First-principles data

Ba3NiNb2O9 (space group P-3m1), -1.5% uniaxial strain along [11-20]
functional: r2SCAN meta-GGA
magnetization M: 0.13 μB/atom
measured: unstrained Ba3NiNb2O9 (P-3m1): saturation moment per atom = 0.1467 μB (polycrystal, in a saturating field, 1.4 K, high-field DC magnetization)

CrFeNi6 intermetallic (space group P4/mmm, No. 123)
functional: r2SCAN meta-GGA
magnetization M: 1.21 μB/atom

Zr5Al4 intermetallic (space group P6_3/mcm, No. 193)
functional: r2SCAN meta-GGA
magnetization M: 0.00 μB/atom

KSr5Ti4NbVN12 (space group P4mm)
functional: r2SCAN meta-GGA
magnetization M: 0.00 μB/atom

Cs2(H3PO4)(SeO4) (space group P21/c)
functional: r2SCAN meta-GGA
magnetization M: 0.00 μB/atom

nickel silicide (Ni2Si) (space group P6_3/mmc, No. 194), in the unit cell of Pd2Si
functional: r2SCAN meta-GGA
magnetization M: 0.05 μB/atom

GdWO4Cl (space group C2/m, No. 12)
functional: r2SCAN meta-GGA
magnetization M: 0.00 μB/atom

Sr4CoAu intermetallic (space group P4/mmm, No. 123)
functional: r2SCAN meta-GGA
magnetization M: 0.26 μB/atom

barium lead tin oxide (Ba3PbSn4O12) (space group P4mm, No. 99)
functional: r2SCAN meta-GGA
magnetization M: 0.00 μB/atom

FeSn4 intermetallic (space group P4/mmm, No. 123)
functional: r2SCAN meta-GGA
magnetization M: 0.00 μB/atom

Y6NiCu2 intermetallic (space group Immm, No. 71)
functional: r2SCAN meta-GGA
magnetization M: 0.05 μB/atom

ordered Li3Mg0.2Cd0.8 (space group P4/mmm, No. 123)
functional: r2SCAN meta-GGA
magnetization M: 0.05 μB/atom

CeCu5Au intermetallic (space group Pnma, No. 62)
functional: r2SCAN meta-GGA
magnetization M: 0.00 μB/atom

titanium indium fluoride (TiInF6) (space group R-3, No. 148)
functional: PBEsol+SOC
magnetization M: 0.12 μB/atom

Re(NH3)2O(OH)2·2H2O (space group C2/m, No. 12)
functional: r²SCAN+rVV10
remark: the magnetic order is undecided
magnetization M: 0.01 μB/atom

zirconium aluminum nitride (Zr4AlN2) (space group P6_3/mmc, No. 194)
functional: DFT (PBEsol)
remark: the magnetic order is undecided
magnetization M: 0.07 μB/atom

Fe4Ir3Ni intermetallic (space group I4/mmm, No. 139)
functional: SOGGA11
remark: not the ground state
magnetization M: 1.05 μB/atom

L10 PdCd
functional: r2SCAN meta-GGA
magnetization M: 0.00 μB/atom

Sr4Cu2Fe3O8Se2 (space group I4/mmm, No. 139)
functional: r2SCAN meta-GGA
magnetization M: 0.02 μB/atom

Cs3Sr(AsO4)2 (space group C2/m, No. 12)
functional: r2SCAN meta-GGA
magnetization M: 0.07 μB/atom

Mn3Fe3Ga2 intermetallic (space group Pmmm, No. 47)
functional: r2SCAN meta-GGA
magnetization M: 0.00 μB/atom

strontium manganese zinc germanide (Sr2MnZn3Ge4) (space group P-4m2, No. 115)
functional: r2SCAN meta-GGA
magnetization M: 0.00 μB/atom

Zr2CoAu intermetallic (space group P4/mmm, No. 123)
functional: r2SCAN meta-GGA
magnetization M: 0.00 μB/atom

mercury molybdenum oxide (Hg2MoO4) (space group P2/c, No. 13)
functional: r2SCAN meta-GGA
magnetization M: 0.00 μB/atom

Mo2S5 (space group Cm)
functional: r²SCAN+rVV10
magnetization M: 0.00 μB/atom

Na3LaTa4O12F2 (space group R-3m, No. 166)
functional: r2SCAN meta-GGA
magnetization M: 0.00 μB/atom

Sc8FeCu2 intermetallic (space group C2/m, No. 12)
functional: r²SCAN+rVV10
magnetization M: 0.00 μB/atom

tantalum aluminum silicide (TaAlSi) (space group Fdd2, No. 43)
functional: r2SCAN meta-GGA
magnetization M: 0.00 μB/atom

MnPt2Al intermetallic (space group Cmmm, No. 65), +3% biaxial strain in (010), no Poisson relaxation
functional: rVV10
remark: not the ground state
magnetization M: 1.08 μB/atom

Sc2RuIn3 intermetallic (space group P6_3/mmc, No. 194)
functional: r2SCAN meta-GGA
magnetization M: 0.11 μB/atom

CuNiFeKrS4 (space group P2_1/m, No. 11)
functional: r²SCAN+rVV10
magnetization M: 0.00 μB/atom

YCo4Si (space group P-6m2)
functional: r2SCAN meta-GGA
magnetization M: 0.93 μB/atom
measured: YCo4Si (hexagonal CaCu5-type, P6/mmm): saturation moment per atom = 0.4483 μB (powder, 5 K, SQUID magnetisation)